HfZrS2Se2 in P-3m1 by HSE06 => computed largest gap near EF 0.700 eV, computed energy separation between the highest filled and lowest empty states 0.700 eV
Mg2ZnO3 in P-3m1, Sb substituting for Zn, 1 in 6 by HSE06 => computed largest gap near EF 2.133 eV, computed energy separation between the highest filled and lowest empty states 0.000 eV
GeSi3O8 in Cmmm by PBE0@PBE => computed largest gap near EF 6.839 eV, computed energy separation between the highest filled and lowest empty states 6.839 eV
Cs2RbTaO8 in I-42m, substitutional fluorine impurity at the oxygen site (7-fold site), 1 in 16 by HSE06+D3(BJ) => computed largest gap near EF 3.853 eV, computed energy separation between the highest filled and lowest empty states 1.096 eV, net spin magnetization integrated over the cell 1 μB, largest on-site spin moment 0.305 μB
strontiofluorite (strontium difluoride), substitutional indium impurity at the strontium site, 1 in 8 by PBEsol => computed largest gap near EF 3.656 eV, computed energy separation between the highest filled and lowest empty states 0.148 eV
In3GaSe4, substitutional tin impurity at the indium site (site 3 of 3) in a sheet, 8.33% Sn by PBEsol => computed largest gap near EF 1.448 eV, computed energy separation between the highest filled and lowest empty states 0.000 eV
Al2PAs in R3m by PBE => computed largest gap near EF 1.408 eV, computed energy separation between the highest filled and lowest empty states 1.408 eV
spinel CdCr2S4 in Fd-3m, Co substituting for Cr, 25% Co by PBEsol => computed largest gap near EF 0.361 eV, computed energy separation between the highest filled and lowest empty states 0.361 eV [expt.: undoped CdCr2S4 (spinel, Fd-3m): optical gap = 1.57 eV (optical measurements)]
Pb3ZrTi2O9 in Pm, neutral lead monovacancy (6-fold site), 30-atom cell by HSEsol (remark: doubtful) => computed largest gap near EF 1.698 eV
YSc2In2N5 in Cm by PBEsol => computed largest gap near EF 1.160 eV, computed energy separation between the highest filled and lowest empty states 1.160 eV
LaScNb2O8 in I-4, neutral Nb vacancy (site 1 of 2), 24-atom cell by PBE => computed largest gap near EF 1.925 eV, computed energy separation between the highest filled and lowest empty states 0.000 eV
MgZnO2 in P4/mmm, neutral oxygen monovacancy (next to 2 Mg and 4 Zn), under +3% of biaxial strain in the (001) plane, 32-atom cell by HSE06@PBE => computed largest gap near EF 2.528 eV, computed energy separation between the highest filled and lowest empty states 2.528 eV [expt.: MgZnO2 (alloy, P63mc): band gap = 4.5 eV (film)]